Within HSE06, ordered In0.5Al0.5P in #115 is found to have a computed band-gap energy of 2.29 eV. Experimentally, In0.5Al0.5P (alloy, F-43m) has a smallest direct gap of 2.69 eV (film, 5 K).

SrZnSn2O6 in #146 was studied in HSE06, where its computed band-gap energy equals 3.08 eV.

Cu2InScO4 in #162 was studied in PBE, where its density equals 5.350 g/cm^3, its average nearest-neighbour interatomic distance equals 1.926 angstrom, its lattice parameter along the a axis equals 5.713 angstrom and its cell parameter along the c axis equals 11.56 angstrom.

Within PBE+D3, an isolated sheet of ordered In0.5Ga0.5Se (two layers, parallel, Se over Ga) (remark: doubtful: it includes the strain energy of another functional's geometry) is found to have a bilayer E_bind per unit area of 0.269 J/m².

Within r2SCAN, Na2ThSb2 in P-3m1 is found to have a V/N of 31.8 Å³ per atom.

Mn2TiO6 in #6 was studied in r2SCAN+rVV10, where its magnetic moment equals 0.00 μ_B/atom.

NaLiBa2F6 in #127 was studied in r2SCAN, where its heat of formation equals -3.71 eV/atom.

Within HSE06, h-boron nitride in #194 is found to have a computed minimum direct band gap of 6.02 eV. In the lab, BN (hexagonal layered, P63/mmc) shows a smallest direct gap of 6.36 eV (film, 300 K, photocurrent excitation spectroscopy).

Ba2N in R-3m (+6.75% shear strain between [11-20] and [0001]) was studied in revPBE, where its density of states within about 0.2 eV of the Fermi energy equals 0.510 states/eV per atom, its average vF equals 3.241 10⁵ m/s, its total energy per atom referenced to zero strain equals 1.816 meV atom⁻¹ and its tangential stress equals 0.263 GPa.

GdCl in P-3m1 was studied in r2SCAN+rVV10, where its heat of formation equals -1.83 eV/atom.

Within PBE, rock-salt hafnium carbide in #225 is found to have a V/N of 12.6 Å³ per atom.

CoP2 in P21/c was studied in Slack's formula on r2SCAN's elastic constants, where its κL (Slack, 300 K) equals 46.8 W/mK.